## dicesium trisulfide (Cmc2_1)
PBE results
volume: 36.9 Å³/atom
expt.: volume 34.21 Å³/atom (diffraction)

## rock-salt magnesium telluride
PBE+D3 results
volume: 26.0 Å³/atom
expt.: MgTe (P63mc): volume 33.00 Å³/atom (diffraction)

## CaPt (Cmcm), spin polarisation off
PBE results
volume: 23.4 Å³/atom

## Ti2Ga (P63/mmc), -1.5% biaxial strain in the (0001) plane
LDA results
volume: 14.7 Å³/atom
expt.: unstrained Ti2Ga (P63/mmc): volume 16.15 Å³/atom (diffraction)